O on P's site in BeCdSi2P4 (I-4) (in the growth that favours it most) was studied in r2SCAN with HSE06 band edges (remark: further charges may be stable), where its formation energy in the +1 charge state with the Fermi level at the valence band maximum equals 1.45 eV, its formation energy in the 0 charge state with the Fermi level at the valence band maximum equals 2.66 eV, its formation energy in the -1 charge state with the Fermi level at the valence band maximum equals 3.76 eV and its formation energy in the -2 charge state with the Fermi level at the valence band maximum equals 6.39 eV.
YMo4Cu3O12 (Im-3) was studied in rMS-RPBEl (remark: doubtful: it includes the strain energy of another functional's geometry), where its formation enthalpy equals -1.4 eV per atom.
Within r²SCAN, Ca2 O5 Sr3 (R-3m, no. 166) is found to have a theoretical band gap of 3.9 eV.
Within SG4, Ba1 Cl1 H1 O1 (P63mc, no. 186) (at the lattice parameters of BaHOBr) is found to have a softest optical mode frequency at q = 0 (negative if unstable) of 20.72 cm-1, a mean clamped-ion dielectric constant of 2.719, a zero-frequency electronic refractive index (directional average) of 1.649 and a birefringence n∥ − n⊥ relative to the optic axis of -0.034.
Within r2SCANh, In4 P6 S18 (P21/c, no. 14) is found to have an atomic volume of 24 Å3/atom. Measurements on In4 P6 S18 (P21/c) find a volume of 22.39 Å³/atom (diffraction).
Co4 Fe5 (110) (I4/mmm, no. 139) (film thickness 17.8 Å) was studied in r²SCAN, where its magnetic moment equals 2.4 Bohr magnetons per atom.
Within r²SCAN, Mg14 Ni1 Zn1 (Amm2, no. 38) is found to have a 3d orbital population per Ni atom (occupied states) of 9.1, an occupied Ni 3d band centre relative to EF of -1.33 eV, a 3d orbital population per Zn atom (occupied states) of 10 and an occupied Zn 3d band centre relative to EF of -7.50 eV.
Fm-3m Au(111) on Fm-3m PbSe(111) was studied in r2SCAN+rVV10, where its shortest nearest-neighbour distance across the interface equals 2.86 Å and its interface dipole potential step ΔV equals 1.07 eV.
Within r2SCAN+rVV10, C14H10O2 (P-1, no. 2) is found to have a me* (20° from c*) of 2.7 m₀, a conduction-band effective mass at 12° from the a axis of 4.5 m₀ and a conduction-band effective mass 14° off the ac-plane normal of 21 m₀.
Mo1 Pt2 Zn1 (P4/mmm, no. 123) was studied in PET-OMat-S (machine-learned potential), where its formation enthalpy equals -0.4 eV per atom.
Cd1 Cl6 Mn1 Na2 (R3, no. 146) was studied in r2SCAN+U, where its ab-plane effective electron mass equals 0.56 m₀ and its effective mass of electrons along the crystallographic c axis equals 0.46 m₀.
orthorhombic Sr2Ge (Pnma, no. 62) was studied in r²SCAN, where its Pugh's ratio B/G equals 1.65, its longitudinal elastic wave velocity (vl) equals 3.65 km s⁻¹, its speed of sound (transverse waves) equals 2.11 km s⁻¹, its mean sound speed equals 2.34 km s⁻¹, its characteristic Debye temperature Θ equals 216 K and its minimum lattice thermal conductivity κ_min equals 0.42 W m⁻¹ K⁻¹.